## MnRh2Ti3 in P4/mmm
r2SCAN results
theoretical electronic band gap: 0.00 eV

## defect chalcopyrite cadmium aluminum selenide
HSE06 results
theoretical electronic band gap: 3.14 eV
experimental value: band gap 3.08 eV (13 K, optical energy gap)

## RbIrSbO6 in P312
N12 results
theoretical electronic band gap: 0.00 eV

## HgNiPaSe3 in P-1
HSE06 results
theoretical electronic band gap: 1.17 eV